Sn5S6 (R-3m) | SCAN+rVV10 | electronic density of states near the Fermi level (within about 0.4 eV) 0.378 states/eV per atom
Ba3Si2P4 (C2/c), valence-band holes | r2SCAN+SOC (remark: The undoped crystal's own electrons and holes change the coefficient by 10 μV/K or more up to 10¹⁹ per cm³ at 900 K, and the second set's often at heavier doping and lower temperature too. Those values, of which some even have their sign reversed, hang on the gap, and on giving electrons and holes the same relaxation time. r2SCAN usually makes a gap too narrow. HSE06 gives these bands a gap of 1.24 eV) | Seebeck coefficient α for a doping density of 1e+18/cm³ at 300 K 584 μV K⁻¹ | Seebeck coefficient α for a doping density of 1e+19/cm³ at 300 K 386 μV K⁻¹ | Seebeck coefficient α for a doping density of 1e+20/cm³ at 300 K 200 μV K⁻¹ | Seebeck coefficient α for a doping density of 1e+21/cm³ at 300 K 59 μV K⁻¹
CsZnAs (P4/nmm) | r2SCAN (remark: doubtful: the gap is so narrow that the bands may be crossed or inverted) | theoretical bandgap energy 0.06 eV
bismuth niobium sulfide Bi2Nb3S6 (P6_3/mcm) | r2SCAN (remark: without LO-TO splitting) | top zone-centre optical mode 426 1/cm
silver palladium bromide AgPdBr5 (C2/c) | r2SCAN+rVV10 | net magnetic moment μ 0.00 μ_B/atom
platinum selenide PtSe4 (P2_1/c), T/K = 600 | r2SCAN+rVV10 | median mean free path of heat carriers 29 nm | median group speed of heat-conducting phonon modes 2.0 km s⁻¹ | median τ of heat-carrying phonons 12 ps
rocksalt BaSe, valence-band holes | HSE06+SOC | peak τ-scaled power factor σS²/τ at 300 K 18 ×10¹⁰ W/(m K² s) | peak τ-scaled power factor σS²/τ at 600 K 50 ×10¹⁰ W/(m K² s) | peak τ-scaled power factor σS²/τ at 900 K 83 ×10¹⁰ W/(m K² s)
vanadium nickel boride V3Ni20B6 (Fm-3m) | r2SCAN | d(log moment)/d(log volume) 16.2 | hydrostatic bulk modulus 255 GPa
Nb2V3Mn (R-3m) | r2SCAN+SOC | V orbital magnetic moment (spin quantization axis along a) -0.005 μ_B
strontium lanthanum vanadium oxide Sr3LaV2O8 (Amm2) | r2SCAN+U | a-axis hole mass m_h,a 1.8 m_e | effective hole mass parallel to b 2.5 m_e
Nb3SBr7 (P3m1) | r2SCAN and r2SCAN+rVV10 (remark: signs depend on the cell's orientation) | Pockels tensor component r33 (electronic part) 25.3 pm/V | Pockels tensor component r51 (electronic part) -2.16 pm/V | Pockels tensor component r13 (electronic part) -1.52 pm/V | Pockels tensor component r22 (electronic part) 0.09 pm/V
Cs2Np2O7 (C2/m) | r2SCAN | a-axis electron effective mass 1.9 m_e | conduction-band effective mass along b 3.8 m_e
intermetallic IrZn8 (I4/mmm) | r2SCAN | atomic volume 13.8 Å³/atom
rutile ZnF2 | r2SCAN | Zn 3d PDOS per atom integrated over occupied states 10 | occupied Zn 3d band centre relative to the VBM -2.96 eV | F 2p PDOS per atom integrated over occupied states 5.8 | occupied F 2p band centre relative to the VBM -2.91 eV
Mg0.375Zn0.625SiP2 (I-42d), random alloy | HSE06 | theoretical E_gap with SO coupling 2.01 eV | theoretical band-gap bowing -0.08 eV
Si0.71875Ge0.28125/Si0.875Ge0.0625Sn0.0625 on Si(001) | HSE06+SOC | ΔE_c (Si0.875Ge0.0625Sn0.0625 relative to Si0.71875Ge0.28125) -0.091 eV | ΔE_v (Si0.71875Ge0.28125 relative to Si0.875Ge0.0625Sn0.0625) -0.002 eV | theoretical band gap of Si0.71875Ge0.28125 0.915 eV | theoretical band gap of Si0.875Ge0.0625Sn0.0625 0.822 eV
strontium manganese oxide SrMn7O12 (Im-3), V_Sr⁰ defect, Sr-rich | r2SCAN+U | E_form 7.26 eV
CsIn(HPO4)2 (P21/c) | r2SCAN | energy above the convex hull 0.0 meV/atom | cohesive energy 4.77 eV per atom | mass density 4.01 g/cm^3
intermetallic Ca5Pt2Ag (I4/mcm) | r2SCAN | Bader volume averaged over Ca sites 16.8 Å³ | Bader volume averaged over Pt sites 38.8 Å³ | Bader volume averaged over Ag sites 54.6 Å³
LuAG (Lu3Al5O12) | r2SCAN0 | theoretical bandgap energy 7.75 eV [measured: optical gap 7.28 eV (8 K, host exciton peak)]
ordered Na0.5Li1.5BeTe0.5S1.5 (Cm) | r2SCAN (remark: doubtful: the cell and its end members may not have kept one structure) | energy of mixing ΔE_mix (reference states: NaLi3Be2S4 and NaLi3Be2Te4, both in space group Cm) 17.29 meV/atom
P-4m2 InGaP2(100) [zincblende (110)] on F-43m CdS(110) | HSE06 (remark: not checked against measurements) | ΔE_v (InGaP2 relative to CdS) 1.00 eV | ΔE_c (InGaP2 relative to CdS) 0.69 eV
intermetallic Ba5Ag2Bi (I4/mcm) | r2SCAN | DOS at E_F with SOC 0.56 per eV per atom
film of chalcopyrite ZnSnSb2(100) on chalcopyrite CuAlTe2(001), fit 2 | HSE06 (remark: not checked against measurements) | ΔE_v (ZnSnSb2 relative to CuAlTe2) 0.32 eV | ΔE_c (ZnSnSb2 relative to CuAlTe2) -1.43 eV
Sr8Sb5S (I-4) | r2SCAN+rVV10 | B_0 35 GPa
aluminum tin sulfide AlSnS2 (R-3m), (11-20)-oriented surface, 3.5-Å-thick slab | r2SCAN | γ_surf 0.27 J m⁻²
AgGaSSe (I2_12_12_1) | r2SCAN (remark: without LO-TO splitting) | top zone-centre optical mode 343 1/cm
Sc5RuZn4 (P4/mmm) | r2SCAN (remark: metallic, and in good metals electrons carry most of the heat) | B/G 1.68 | speed of sound (longitudinal) 5.55 km s⁻¹ | sound velocity v_T (shear mode) 3.19 km s⁻¹ | Debye sound velocity v_D 3.55 km s⁻¹ | T_Debye 403 K | glass limit of κ_lat 0.96 W/m·K
film of zinc-blende ZnTe(111)A on hexagonal MoS2(0001), fit 2 | r2SCAN+rVV10 with HSE06 band edges | ΔE_v (ZnTe relative to MoS2) 0.910 eV | ΔE_c (ZnTe relative to MoS2) 1.50 eV
MoSi2 on Si(110), with segregated Ti | r2SCAN with HSE06 band edges (remark: this method failed its lab check) | Schottky barrier to the conduction band 0.53 eV | Schottky barrier to the valence band 0.58 eV
BiCoO(PO4) (P2_1/c) | r2SCAN+U | average self-force constant of Bi 212 N/m | average self-force constant of Co 165 N/m | average self-force constant of P 961 N/m | average self-force constant of O 290 N/m
francium iron iodide FrFeI3 (C2/c) | r2SCAN+U+rVV10 | energy above the convex hull 0.0 meV/atom | mass density 5.58 g/cm^3 | formation enthalpy with spin-orbit coupling -0.972 eV per atom